Computed values

We ran r2SCAN on Cu₂Hf₃Ir (P3̄m1) and found that its states at Fermi level with spin-orbit coupling is 0.73 per eV per atom and its cohesive energy with spin-orbit coupling is 5.86 eV/atom. When Mn6MoO12 (R-3) is calculated with r2SCAN, the gain of a spin spiral over the lowest collinear order is 0.0 meV per magnetic atom, the twist of the spin spiral is 0 ° per nm and the angle from collinear of the spiral's nearest spins that turn is 0.00 °. When BiN₉ (R3̄) is calculated with r²SCAN+D3(BJ), the electron effective mass is 1.21 m_e. When n-type conduction in calcium indate (Cmcm) is calculated with HSE06 with spin–orbit coupling, the Seebeck coefficient at 300 K (doping 1e+18 per cm³) is -325 μV/K, the Seebeck coefficient at 300 K (doping 1e+19 per cm³) is -145 μV/K and the Seebeck coefficient at 300 K (doping 1e+20 per cm³) is -38 μV/K. When the (201) facet of Mo₇Zr (P4/mmm) is calculated with PBEsol, the surface energy is 3.14 J/m2. When AgCu₅Pd₂ (I4/mmm) is calculated with r2SCAN, the interband ε2 (3 eV) is 9.3 and the interband ε2 (5 eV) is 4.8. We ran r2SCAN on Au₈CaZn₂ (C2/m) and found that its bulk modulus is 109 GPa. When C₂H₈ClN₅O (P1̄) is calculated with HSE06, the calculated band gap is 5.76 eV. When CaO₆Sc₂Zr (R3) (at a pressure of 7.5 GPa) is calculated with PBEsol, the volume is 11.8 Å³/atom. We ran r²SCAN+rVV10 on the cubic CuI(110)/AlInAs₂(100) [zincblende (110)] heterointerface (remark: not checked against measurements) and found that its valence offset (film less substrate) is 0.29 eV and its conduction offset (film less substrate) is 0.69 eV. We ran r2SCAN on RbLiS (P4/nmm) and found that its volume is 23.6 Å³/atom. Experimentally, it has a volume of 23.67 Å³/atom (diffraction). When CoNiS₃Se (P2₁) (double counting: fixed, bands: r2scan, kelvin: 600) is calculated with r²SCAN+DMFT at 600 K with a fixed double counting, the magnetic ions' share of the states at the poorer edge of the gap by DMFT, taken as 0 if there is no gap or a wide band sets it is 0.00 %. We ran r²SCAN+rVV10 on the (001) surface of BaSb2F12 (P-1) (ending in F over F and F, from the bulk band edges) and found that its surface ionization energy is 11.28 eV. When Sc2S2IBr (Pmm2) is calculated with r²SCAN+rVV10 shifted to the HSE06 gap, the refractive index at long wavelengths is 2.34, the electronic permittivity is 5.46, the refractive index at 589 nm is 2.51, the birefringence at long wavelengths is 0.139, the birefringence at 589 nm is 0.203 and the onset of direct absorption at 1 per μm is 2.86 eV. We ran r²SCAN+U shifted to the HSE06 gap on Mn₂O₈SnSr₂ (C2/m) and found that its refractive index at 589 nm (at 4° from a) is 2.04, its refractive index at 589 nm (nearly perpendicular to the ab plane) is 2.17 and its refractive index at 589 nm (along b) is 2.22. When Cs₂NdPrS₄ (P2/m) is calculated with r²SCAN+rVV10 shifted to the HSE06 gap, the refractive index at long wavelengths is 2.18, the electronic permittivity is 4.75, the refractive index at 589 nm is 2.29, the birefringence at long wavelengths is 0.079, the birefringence at 589 nm is 0.101 and the Abbe number is 13.